[the RPA on formation and cohesion (on r2SCAN's orbitals)] tetragonal ScNi₂B₂C [I4/mmm]: RPA-calculated E_form = -0.46 eV/atom, atomisation energy per atom within the random phase approximation (RPA) = 5.58 eV/atom
[r2SCAN+D3(BJ)] C7H5F2NO [P21], at 2 GPa: cell parameter a = 4.329 Å, lattice constant b = 8.312 Å, c lattice constant = 7.859 Å, D_calc = 1.859 g/cm³, ⟨dNN⟩ = 1.169 Å, minimum distance from F to its nearest neighbors = 1.344 Å [observed: C7H5F2NO (P21): a = 4.468, b = 8.486, c = 8.881 Å (single crystal, 123 K, single-crystal X-ray diffraction, on the paper's own axes)]
[DFT-r2SCAN] BaMn2Bi2 [I4/mmm], (100) surface, 6.8 Å film (remark: not the ground state; doubtful): near-EF spin polarization = 57.78 %
[DFT-r2SCAN] orthorhombic VCoSi [Pnma], under biaxial strain of +3% in the (010) plane: mean density of states in a window of roughly ±0.4 eV centred on EF = 0.648 states/eV per atom, average of the two in-plane principal stresses (tension taken as positive) = 8.213 GPa
[PET-MAD-S 1.6 (machine-learned potential)] cubic TiRh₃B [Pm3̄m]: formation energy from the elements = -0.60 eV/atom
[DFT-r2SCAN] orthorhombic ZrIr [Pmma]: D_calc = 12.83 g/cm³, energy above the convex hull of competing phases = 17 meV/atom, cohesive energy = 7.36 eV/atom, density of states at the Fermi energy = 0.61 per eV per atom
[a dielectric-dependent hybrid+SOC] KTaO3/SrZr0.75Sn0.25O3 on PbSnO3(001): VBM of the first layer relative to the second layer = 0.535 eV, computed band gap of the first layer = 3.604 eV, computed band gap of the second layer = 6.299 eV
[DFT-HSE06] monoclinic Fr₂Rb₃F₆ [C2/m]: largest absolute integrated magnetization in any F atomic sphere = 0.16 μ_B
[DFT-r2SCAN] ZrRu5Al4 [P4/mmm]: unscreened free-carrier plasma energy ħω_p = 5.74 eV, unscreened plasma energy (minimum over polarisation directions) = 4.32 eV, energy of the lowest plasmon mode = 22.36 eV, solar absorptance αs (opaque) = 41 %, visible light transmission (VLT) through a 10 nm film = 35 %, hyperbolic spectral bandwidth Δ(ħω) = 0.00 eV
[DFT-r2SCAN] La3Ni2Zn2 [C2/m]: modulus of the zinc nuclear quadrupole coupling e²Qq/h = 17.3 MHz, highest nuclear quadrupole resonance frequency of zinc = 4.90 MHz
[r2SCAN+rVV10] LiBa3N [P63/mmc], (10-10) surface, ending in Li over Ba: shift of the outer Li atoms toward the vacuum, relative to the slab midplane = -0.17 Å
[DFT-r2SCAN] orthorhombic Rh₂SnBi [Pmc2₁]: ε″ (interband, 0.5 eV) = 17, ε″ (interband, 0.75 eV) = 35, ε″ (interband, 1 eV) = 44, ε″ (interband, 1.25 eV) = 28, ε″ (interband, 1.5 eV) = 26, ε″ (interband, 2 eV) = 20
[DFT-r2SCAN] La3Ni2Pt7 [R-3m]: total DOS at the Fermi energy calculated with SOC = 0.58 per eV per atom, cohesive energy with SOC = 5.64 eV/atom
[DFT-r2SCAN] Sc8CSe3S4 [R-3m]: atomic volume = 18.1 Å³/atom
[r2SCAN+rVV10] monoclinic Y₄BiAsTe₂ [P2/m]: total DOS at the Fermi energy calculated with SOC = 0.41 per eV per atom
[DFT-r2SCAN] ScMg3Pd2 [Pmc21]: hyperbolic spectral bandwidth Δ(ħω) = 0.00 eV, ⟨ε2^inter⟩ (800–2500 nm) = 46